Crystal, Space group, measured, Method, Zero-point lattice expansion ΔV/V [% of volume], Average atomic volume at 300 K [Å³/atom], Crystal density (300 K) [g/cc], B_static [GPa], Bulk modulus (0 K) [GPa], Bulk modulus (300 K) [GPa]
β-Ti₃Au, Pm3̄n, volume = 16.54 Å³/atom (diffraction), r2SCAN, 0.41, 16.64, 8.50, 144, 142, 139